Computed values

Sc$_{3}$Mg$_{4}$Al in #71 was studied in phonons alone in r²SCAN, at 300 K, where its electronic mean free path ℓ at room temperature from r²SCAN, with any spin–orbit coupling correction included equals 7.2 nm and its intrinsic (phonon-limited) resistivity ρ$_{e}$-ph at room temperature (r²SCAN plus SOC correction, if any) equals 27.84 uOhm cm.

The 3d core orbital of silver in AgCdInS$_{3}$ in #8 (reference: silver, in space group 225) was studied in r²SCAN, where its VBM-referenced binding energy (BE) equals 367.36 eV, its core-level shift (CLS) equals -0.94 eV, its initial-state core-level shift equals -1.88 eV and its screening contribution to the core-level shift equals 0.93 eV.

Within HSE, luzonite-type In$_{0.25}$Ga$_{0.75}$N is found to have a theoretical VBM–CBM gap of 2.14 eV. Measurements on In0.25Ga0.75N (alloy, P63mc) find a band gap of 2.55 eV (film, 105 nm, 295 K, optical transmission).

Sc$_{6}$PdAs$_{2}$Se$_{3}$ in #12 was studied in r²SCAN, where its imaginary dielectric function ε$_{2}$ (interband only) at 0.5 eV equals 52, its imaginary dielectric function ε$_{2}$ (interband only) at 0.75 eV equals 34, its imaginary dielectric function ε$_{2}$ (interband only) at 1 eV equals 19, its imaginary dielectric function ε$_{2}$ (interband only) at 1.25 eV equals 11, its imaginary dielectric function ε$_{2}$ (interband only) at 1.5 eV equals 7.6 and its imaginary dielectric function ε$_{2}$ (interband only) at 2 eV equals 5.9.

Within r²SCAN, TiMnNiAl in #216 (at T = 300 K) is found to have a frequency at 50% cumulative lattice thermal conductivity of 152 cm⁻¹ and a frequency at 90% cumulative lattice thermal conductivity of 257 cm⁻¹.

Within r²SCAN with HSE06 band edges, O on Se's site in FeSbSe in P21/c (in the growth that favours it most) is found to have a midgap formation energy of 1.71 eV.

K$_{3}$NaRu$_{2}$O$_{8}$ in #15 was studied in r²SCAN and HSE06, where its position of the strongest infrared absorption band equals 816 cm⁻¹, its intensity of the strongest IR band equals 890 km/mol, its IR intensity summed over all modes equals 4990 km/mol and its max. polar LO freq. equals 881 cm⁻¹.

Within r²SCAN, LiGeTe$_{2}$ (012) in #2 (remark: perhaps lowered by a distortion) is found to have a surface energy σ of 0.33 J/m2.

Within r²SCAN, thallium tetrafluoroborate in #62 is found to have an energy above the convex hull of 0.0 meV/atom, a cohesive energy of 4.80 eV/atom, a density of 5.24 g/cc and a ΔH$_{f}$ (incl. SOC) of -2.796 eV/atom.

Mg3Co2O7 in Cmc21 was studied in r²SCAN+U, where its theoretical VBM–CBM gap equals 0.65 eV.

Ag$_{5}$Al$_{3}$ (11-20) in #160 (4.4 Å thick) was studied in GGA-PBEsol, where its electronic DOS in a window of about ±0.2 eV centered on the Fermi energy equals 0.474 states/eV per atom.

SrCu$_{2}$O$_{4}$ in #53 was studied in GGA-PBEsol (remark: doubtful: two programs disagree under PBEsol), where its m$_{h}$* (harmonic average over directions) equals 2.434 m_e.

SrNiAs$_{2}$ in #63 was studied in r²SCAN, where its elastic tensor component C$_{11}$ equals 119 GPa, its elastic tensor component C$_{12}$ equals 45.7 GPa, its elastic tensor component C$_{13}$ equals 55.5 GPa, its elastic tensor component C$_{22}$ equals 150 GPa, its elastic tensor component C$_{23}$ equals 56.3 GPa and its elastic tensor component C$_{33}$ equals 131 GPa.

Within r²SCAN+rVV10, La$_{3}$PaS$_{7}$ in #63 is found to have a volume per atom of 27.2 Å^3/atom.

crystalline Ir3Be on amorphous HfO2 with 7 O/nm² between them was studied in r²SCAN with HSE06 band edges (remark: a learned potential made the glass; doubtful), where its Schottky barrier to the valence band equals 2.431 eV.

MgCu$_{4}$ZnIn$_{2}$ in #123 was studied in r²SCAN, where its unscreened Drude ħω_p equals 7.76 eV, its smallest eigenvalue of the unscreened plasma frequency tensor equals 7.31 eV, its energy of the lowest-lying plasmon equals 12.55 eV, its −Re(ε)/Im(ε) at a wavelength of 633 nm equals 0.25, its percentage of solar radiation absorbed by an opaque slab equals 28 % and its daylight transmission at 10 nm thickness equals 15 %.